Calculated properties

terbium lead carbide (Tb<sub>2</sub>PbC) (#194)
functional: PBEsol, quasi-harmonic to first order, at constant pressure, with the electrons' part, if any
heat capacity at constant pressure at 300 K by PBEsol: 94.0 J/(mol K)

omega-phase Zr
functional: PBEsol, quasi-harmonic to first order, at constant pressure
heat capacity at constant pressure at 300 K by PBEsol: 25.0 J/(mol K)
observed: Zr (P63/mmc): heat capacity 25.4 J/(mol K) (298.15 K, evaluated compilation)

Ca<sub>3</sub>Ag<sub>3</sub>Sb<sub>2</sub>P (#189)
functional: PBEsol, quasi-harmonic to first order, at constant pressure
heat capacity at constant pressure at 300 K by PBEsol: 223.2 J/(mol K)

sodium nickel aluminum oxide (NaNi<sub>2</sub>AlO<sub>6</sub>) (#12)
functional: PBEsol, quasi-harmonic to first order, at constant pressure, with the electrons' part, if any
heat capacity at constant pressure at 300 K by PBEsol: 176 J/(mol K)